* Ga4PN3 (space group Cm): PET-OMAD-S (machine-learned potential) mean linear thermal expansion coefficient at 300 K 4.585 10⁻⁶/K, mean Grüneisen parameter at 300 K 0.777, heat capacity at constant pressure at 300 K 156.72 J/(mol K), entropy at 298.15 K 162.72 J/(mol K)
* cubic Ba$_{2}$AlNbO$_{6}$ (space group Fm-3m): PBEsol mean linear thermal expansion coefficient at 300 K 8.798 10⁻⁶/K, mean Grüneisen parameter at 300 K 1.753, heat capacity at constant pressure at 300 K 200.9 J/(mol K), entropy at 298.15 K 198.6 J/(mol K), mean electronic relative permittivity 4.943, long-wavelength refractive index (mean over directions) 2.223
* cubic Mn$_{3}$Fe (space group Pm-3m): r2SCAN mean linear thermal expansion coefficient at 300 K 9.064 10⁻⁶/K, mean Grüneisen parameter at 300 K 2.189, heat capacity at constant pressure at 300 K 97.76 J/(mol K), entropy at 298.15 K 113.72 J/(mol K)
* monoclinic Cu$_{3}$ScIn$_{2}$O$_{6}$ (space group C2/m): r2SCAN mean linear thermal expansion coefficient at 300 K 3.096 10⁻⁶/K, mean Grüneisen parameter at 300 K 0.503, heat capacity at constant pressure at 300 K 240.0 J/(mol K), entropy at 298.15 K 280.8 J/(mol K)
* zinc-blende CuI: PET-OMAD-S (machine-learned potential) mean linear thermal expansion coefficient at 300 K 13.06 10⁻⁶/K, mean Grüneisen parameter at 300 K 1.246, heat capacity at constant pressure at 300 K 49.30 J/(mol K), entropy at 298.15 K 89.82 J/(mol K) [lab value: linear thermal expansion coefficient 19.2 10⁻⁶/K, heat capacity 54.06 J/(mol K) (powder, 298.15 K, low-temperature data of King et al.), standard entropy 96.6 J/(mol K) (298.15 K, from the low-temperature data reported by King et al.)]
* monoclinic Mg$_{2}$Ge$_{2}$PN$_{3}$ (space group C2): r2SCAN mean linear thermal expansion coefficient at 300 K 4.667 10⁻⁶/K, mean Grüneisen parameter at 300 K 0.761, heat capacity at constant pressure at 300 K 150.16 J/(mol K), entropy at 298.15 K 139.52 J/(mol K)
* cubic Pd$_{3}$Hf (space group Pm-3m): PBEsol mean linear thermal expansion coefficient at 300 K 9.229 10⁻⁶/K, mean Grüneisen parameter at 300 K 2.209, heat capacity at constant pressure at 300 K 97.88 J/(mol K), entropy at 298.15 K 143.04 J/(mol K)
* tetragonal La$_{2}$YAlN (space group P4/mmm): PBEsol mean linear thermal expansion coefficient at 300 K 7.817 10⁻⁶/K, mean Grüneisen parameter at 300 K 1.118, heat capacity at constant pressure at 300 K 119.10 J/(mol K), entropy at 298.15 K 178.80 J/(mol K)
* tetragonal Mg$_{2}$PtAuSb$_{2}$ (space group P-4m2): PET-OMAD-S (machine-learned potential) mean linear thermal expansion coefficient at 300 K 11.83 10⁻⁶/K, mean Grüneisen parameter at 300 K 1.565, heat capacity at constant pressure at 300 K 145.14 J/(mol K), entropy at 298.15 K 224.94 J/(mol K)
* YPtSb (space group F-43m): r2SCAN mean linear thermal expansion coefficient at 300 K 9.811 10⁻⁶/K, mean Grüneisen parameter at 300 K 1.891, heat capacity at constant pressure at 300 K 73.38 J/(mol K), entropy at 298.15 K 116.91 J/(mol K)
* cubic Mg$_{8}$Sn$_{3}$Ge (space group Pm-3m): PET-OMAD-S (machine-learned potential) mean linear thermal expansion coefficient at 300 K 15.80 10⁻⁶/K, mean Grüneisen parameter at 300 K 1.233, heat capacity at constant pressure at 300 K 287.6 J/(mol K), entropy at 298.15 K 413.8 J/(mol K)
* tetragonal ZnIn$_{2}$Te$_{4}$ (space group I-4): PET-OMAD-S (machine-learned potential) mean linear thermal expansion coefficient at 300 K 7.884 10⁻⁶/K, mean Grüneisen parameter at 300 K 0.554, heat capacity at constant pressure at 300 K 170.38 J/(mol K), entropy at 298.15 K 317.94 J/(mol K)
* tetragonal Cd$_{2}$SnSiAs$_{4}$ (space group I-4): PBEsol mean linear thermal expansion coefficient at 300 K 4.663 10⁻⁶/K, mean Grüneisen parameter at 300 K 0.565, heat capacity at constant pressure at 300 K 186.88 J/(mol K), entropy at 298.15 K 297.44 J/(mol K)
* monoclinic Sc$_{2}$Ti$_{2}$O$_{7}$ (space group C2/m): r2SCAN mean linear thermal expansion coefficient at 300 K 2.293 10⁻⁶/K, mean Grüneisen parameter at 300 K 0.420, heat capacity at constant pressure at 300 K 203.3 J/(mol K), entropy at 298.15 K 190.2 J/(mol K)
* rhombohedral GaAlSb$_{2}$ (space group R3m): r2SCAN (remark: doubtful: differences from other cells or methods may come from unequal k-meshes, smearings or other settings) mean linear thermal expansion coefficient at 300 K 5.993 10⁻⁶/K, thermal expansion coefficient across the c axis at 300 K 5.876 10⁻⁶/K, thermal expansion coefficient along the c axis at 300 K 6.229 10⁻⁶/K, mean Grüneisen parameter at 300 K 0.744, entropy at 298.15 K 138.88 J/(mol K)
* CdSiP2 (space group I-42d): r2SCAN mean linear thermal expansion coefficient at 300 K 4.668 10⁻⁶/K, mean Grüneisen parameter at 300 K 0.706, heat capacity at constant pressure at 300 K 85.20 J/(mol K), entropy at 298.15 K 105.24 J/(mol K) [lab value: linear thermal expansion coefficient 11 10⁻⁶/K (along a, 300 to 570 K), standard entropy 122.2 J/(mol K)]
* Ti4Ir3PtGe4 (space group P-43m): r2SCAN mean linear thermal expansion coefficient at 300 K 7.186 10⁻⁶/K, mean Grüneisen parameter at 300 K 1.627, heat capacity at constant pressure at 300 K 292.7 J/(mol K), entropy at 298.15 K 396.4 J/(mol K)
* rock-salt TiN (space group Fm-3m): PBEsol mean linear thermal expansion coefficient at 300 K 6.754 10⁻⁶/K, mean Grüneisen parameter at 300 K 1.845, heat capacity at constant pressure at 300 K 37.42 J/(mol K), entropy at 298.15 K 29.98 J/(mol K) [lab value: linear thermal expansion coefficient 9.5 10⁻⁶/K (298 K, CVD coating material), heat capacity 8.86 cal/(mol K) (298.15 K, low-temperature calorimetry), standard entropy 30.3 J/(mol K) (cubic, 298 K)]
* Y3In2Ag (space group P-3m1): PBEsol mean linear thermal expansion coefficient at 300 K 12.56 10⁻⁶/K, mean Grüneisen parameter at 300 K 1.542, heat capacity at constant pressure at 300 K 152.52 J/(mol K), entropy at 298.15 K 281.88 J/(mol K)
* CsCl-type IrGa (space group Pm-3m): PET-OMAD-S (machine-learned potential) mean linear thermal expansion coefficient at 300 K 10.50 10⁻⁶/K, mean Grüneisen parameter at 300 K 2.419, heat capacity at constant pressure at 300 K 48.70 J/(mol K), entropy at 298.15 K 72.08 J/(mol K)
* CsCl-type MgSc: PET-OMAD-S (machine-learned potential) mean linear thermal expansion coefficient at 300 K 16.15 10⁻⁶/K, mean Grüneisen parameter at 300 K 1.325, heat capacity at constant pressure at 300 K 47.70 J/(mol K), entropy at 298.15 K 63.46 J/(mol K)
* Cd4As3P5 (space group P2): PBEsol mean linear thermal expansion coefficient at 300 K 7.532 10⁻⁶/K, mean Grüneisen parameter at 300 K 0.655, heat capacity at constant pressure at 300 K 274.2 J/(mol K), entropy at 298.15 K 405.6 J/(mol K)
* LuScSi2O7 (space group C2): r2SCAN mean linear thermal expansion coefficient at 300 K 1.932 10⁻⁶/K, mean Grüneisen parameter at 300 K 0.398, heat capacity at constant pressure at 300 K 184.5 J/(mol K), entropy at 298.15 K 174.1 J/(mol K)
* monoclinic Ga$_{3}$BP$_{4}$ (space group Cm): r2SCAN mean linear thermal expansion coefficient at 300 K 4.748 10⁻⁶/K, mean Grüneisen parameter at 300 K 0.737, heat capacity at constant pressure at 300 K 164.96 J/(mol K), entropy at 298.15 K 176.80 J/(mol K)